Calculated properties

r²SCAN+U gives PbO (P4/nmm) a net spin moment of 0.00 μB per atom.
Measurements on unstrained AlAs (zinc blende, F-43m) find a highest zone-centre phonon of 363 cm⁻¹ (Raman). PBE predicts that zinc-blende AlAs ((110) biaxial strain, ε∥ = +1.5%, ε⊥ = 0) (remark: without LO-TO splitting) has a highest Γ-point phonon frequency of 336 cm-1.